First-principles data

formula  symmetry  case  functional  remark  result  experiment
Nb5Pd4Au  P4/mmm  -  r²SCAN  -  shear modulus 75.7 GPa; Young's modulus 202 GPa; Poisson ratio 0.33; density 11.1 g/cm³; hydrostatic bulk modulus 202 GPa; universal anisotropy index 2.7  -
Pm-3m SrTiO3(100) with a Fm-3m Co2MnGe(100) overlayer, lattice match 2  -  -  r²SCAN+rVV10  -  shortest distance across 1.87 Å; interface dipole -0.433 eV  -
Mg4SiGeO8  F-43m  -  GGA-PBEsol  -  lowest optical phonon at the zone centre (negative if imaginary) 196.5 cm⁻¹; mean electronic relative permittivity 3.270; long-wavelength refractive index (mean over directions) 1.808; birefringence (extraordinary less ordinary index) 0.000  -
BN  F-43m  -  GGA-PBE  without LO-TO splitting  highest zone-center phonon 1027 cm⁻¹  highest zone-centre phonon = 1056 cm⁻¹ (zinc blende (cubic), Raman scattering)
CsErCdTe3  Cmcm  interstitial H, growth conditions most conducive to defect formation  r²SCAN+rVV10 with HSE06 band edges  further charges may be stable  formation energy with Fermi level at valence band top (charge +1) 1.04 eV; formation energy with Fermi level at valence band top (charge -1) 2.92 eV  -
PbHgS2  Pmc21  -  HSE  doubtful  hole mass (harmonic mean over directions) 0.767 m_e  -
Sc2TeS2  Immm  vacant Sc site  r²SCAN+rVV10 with HSE06 band edges  further charges may be stable  unpaired electrons (charge +1) 0.00; unpaired electrons (charge -2) 1; unpaired electrons (charge -3) 0.00  -
Au2SnF8  P-1  electrons  HSE06 + spin-orbit coupling  -  highest power factor over relaxation time (300 K) 20 ×10¹⁰ W/(m K² s); highest power factor over relaxation time (600 K) 21 ×10¹⁰ W/(m K² s); highest power factor over relaxation time (900 K) 17 ×10¹⁰ W/(m K² s)  -
Nb4CoNi  I422  -  r²SCAN  -  highest mode slope 2.7 cm-1/GPa; highest mode Gruneisen parameter 1.74; least Gruneisen parameter of modes from 50 cm-1 0.7; bulk modulus 206 GPa  -
Mg4ZnO5  R-3m  -  mBJ  -  calculated smallest direct gap 5.356 eV  -
TaCrIr6  P4/mmm  -  r²SCAN  -  density 19.95 g/cm³; mean distance to the nearest neighbour 2.706 Å; lattice constant a 5.469 Å; lattice constant c 3.857 Å; mean distance from the Ta site to its 12 nearest neighbours 2.749 Å  -
Zn3SeS2  Cc  interstitial H, in the growth that favours it most  r²SCAN with HSE06 band edges  -  formation energy with Fermi level at valence band top (charge +1) 0.60 eV; formation energy with Fermi level at valence band top (charge -1) 4.35 eV  -